monoclinic Ba$_{2}$Cd(BO$_{3}$)$_{2}$(20$\bar{1}$) slab [C2/m], O-terminated, with B beneath
functional: r2SCAN
occupied surface-state energy relative to the VBM: 0.90 eV
unoccupied surface-state position below the conduction band edge: 0.45 eV
azimuthally averaged tensile surface stress: -0.7 N/m

orthorhombic ZnBeSe$_{2}$ [Pmn2$_{1}$], for T = 600 K
functional: r2SCAN
frequency at 50% cumulative lattice thermal conductivity for 100 nm grains: 67 cm⁻¹
frequency at 90% cumulative lattice thermal conductivity for 100 nm grains: 156 cm⁻¹

orthorhombic Rh$_{2}$Cu$_{7}$ [Fmmm]
functional: PBEsol
average DOS within approximately ±0.2 eV of the Fermi level: 0.718 states/eV per atom

monoclinic KNdGeS$_{4}$ [P2$_{1}$], for T = 300 K
functional: r2SCAN+rVV10
median free path of the heat carriers: 15 nm
median speed of heat-carrying phonons: 2.0 km s⁻¹
median heat-carrier lifetime: 6.7 ps

monoclinic SrFe$_{3}$O(PO$_{4}$)$_{3}$ [P2$_{1}$/m]
functional: r2SCAN+U
vib. free energy (50 K): 87 meV atom⁻¹
vib. free energy (100 K): 85 meV atom⁻¹
vib. free energy (200 K): 77 meV atom⁻¹
vib. free energy (298 K): 63 meV atom⁻¹
vib. free energy (600 K): -14 meV atom⁻¹
vib. free energy (1000 K): -167 meV atom⁻¹

orthorhombic LaPdZn [Pnma], uniaxial strain ∥ [001]: +1%
functional: r2SCAN+SOC
average DOS within approximately ±0.4 eV of the Fermi level: 0.621 states/eV per atom

triclinic BeMoO$_{4}$ (beryllium molybdate) [P$\bar{1}$]
functional: r2SCAN+rVV10
theoretical density: 3.61 g/cc
E$_{hull}$ (compound itself excluded from the hull): 35 meV atom⁻¹
cohesive energy of the solid: 5.91 eV per atom

monoclinic Sr$_{2}$LaMoO$_{6}$ [P2$_{1}$/c]
functional: r2SCAN+U
magnetic moment: 0.00 μB/atom

tetragonal Y$_{3}$Ir$_{2}$Zn [P4/mmm]
functional: MACE-MPA-0 (machine-learned potential)
ΔE$_{f}$: -0.67 eV per atom

F-43m CuCl(110) on I-42d ZnSiAs2(110)
functional: r2SCAN+rVV10
interfacial separation energy per unit area: 0.95 J/m2
minimum distance across the interface: 2.23 Å
interface dipole: -0.17 eV

cubic Mg$_{3}$Ni$_{20}$B$_{6}$ [Fm$\bar{3}$m], one magnesium and one nickel atom with their lattice sites swapped, charge: 0
functional: r2SCAN
energy required to interchange two atoms on nearby lattice sites: 0.76 eV

C3H12N12O3 [P-1]
functional: r2SCAN+rVV10
energy separation between the two highest valence bands: 0.00 eV

MgBe$_{2}$N$_{2}$(0001) (P$\bar{3}$m1) on top of WS$_{2}$(0001) (P6$_{3}$/mmc)
functional: r2SCAN+rVV10
work of separation (WoS): 0.40 J/m2
minimum interfacial distance: 2.82 Å
interface dipole: -0.25 eV

RbRhUS3 [Cmcm]
functional: r2SCAN
average Bader charge of Rb: 0.83 e
average Bader charge of Rh: 0.05 e
average Bader charge of U: 1.99 e
average Bader charge of S: -0.96 e

tetragonal V$_{2}$CrMn$_{3}$ [P4/mmm]
functional: r2SCAN
reflectivity at 450 nm: 44 %
reflectivity at 550 nm: 46 %
reflectivity at 633 nm: 54 %
reflectivity at 650 nm: 54 %

monoclinic GdY$_{3}$Au$_{4}$ [Pm]
functional: r2SCAN
magnetic moment: 0.00 μB/atom

GeAs4Se7 [P-3m1], (10-14) surface, ending in Se over Se and GeAs4Se3, from the bulk band edges
functional: r2SCAN+rVV10
surface electron affinity (EA): 4.34 eV

reidite (zirconium silicate), Al-for-Si substitution (Al$_{\mathrm{Si}}$)
functional: r2SCAN with HSE06 band edges
number of singly occupied orbitals in the +1 charge state: 0.00
number of singly occupied orbitals in the 0 charge state: 1
number of singly occupied orbitals in the -1 charge state: 0.00

triclinic C$_{18}$H$_{15}$ClN$_{2}$ [P$\bar{1}$]
functional: r2SCAN+rVV10
energy separation between the two highest valence bands: 0.02 eV

Hg2CdTe2Se [Cmc21], Te vacancy
functional: r2SCAN+rVV10 with HSE06 band edges
remark: further charges may be stable
(2+/0) thermodynamic transition level above the valence band edge: 0.30 eV
(2+/0) thermodynamic transition level below the conduction band edge: 0.17 eV

cubic ScNbMnFe [F$\bar{4}$3m]
functional: TM
magnetic moment: 0.06 μB/atom

neighborite (sodium magnesium fluoride)
functional: r2SCAN
incompressibility: 78 GPa
measured: bulk modulus = 81 GPa (orthorhombic perovskite, powder, XRD equation of state)

rhombohedral ScWN$_{3}$ [R3c], Sc-on-W antisite (Sc$_{\mathrm{W}}$)
functional: r2SCAN with HSE06 band edges
emission linewidth at 300 K for hole capture by the +2 charge state: 0.57 eV

triclinic MgCo$_{4}$P$_{12}$O$_{36}$ [P1]
functional: HSE06
calculated E$_{g}$ (direct): 0.07 eV

tetragonal BaCu$_{2}$F$_{8}$ [I422]
functional: r2SCAN
theoretical density: 3.87 g/cc

monoclinic Fe$_{2}$ScCl$_{8}$ [Cm]
functional: r2SCAN+U+rVV10
mean atomic volume: 25.9 Å3/atom

CaC2-type LuC2 [I4/mmm]
functional: rVV10
cell length a: 3.598 Å
lattice parameter c: 6.072 Å
measured: a = 3.563, c = 5.964 Å (CaC2 type, 297 K, neutron diffraction)

monoclinic Gd$_{4}$OsCl$_{4}$ [C2/c], Os-189 Moessbauer spectrometry
functional: r2SCAN+rVV10
δ(Os) relative to the ¹⁸⁹Ir source: -1.69 mm/s

orthorhombic Li$_{2}$CeCoF$_{8}$ [Cmmm]
functional: r2SCAN+U
electron effective mass for density of states calculations: 40 mₑ
N$_{c}$ at 300 K: 6.4e+21 per cm³
energy separation to the next conduction band of the same spin: 0.15 eV
absolute energy difference between the majority- and minority-spin conduction band edges: 0.01 eV
hole density-of-states effective mass: 17 mₑ
effective density of states for holes at T = 300 K: 1.8e+21 per cm³

orthorhombic Sr$_{2}$AgZn$_{3}$ [Fmmm]
functional: r2SCAN
maximum ρλ over the transport axes: 17.1 ×10⁻¹⁶ Ω m²

tetragonal RuCu$_{3}$Al$_{4}$ [P4/mmm]
functional: LDA
average DOS within approximately ±0.2 eV of the Fermi level: 0.261 states/eV per atom

NiSi$_{2}$(110) (Fm$\bar{3}$m) on top of Ca$_{2}$Nb$_{2}$O$_{7}$(110) (Fd$\bar{3}$m)
functional: r2SCAN+rVV10
remark: this method failed a lab check: work of separation
work of separation (WoS): 0.79 J/m2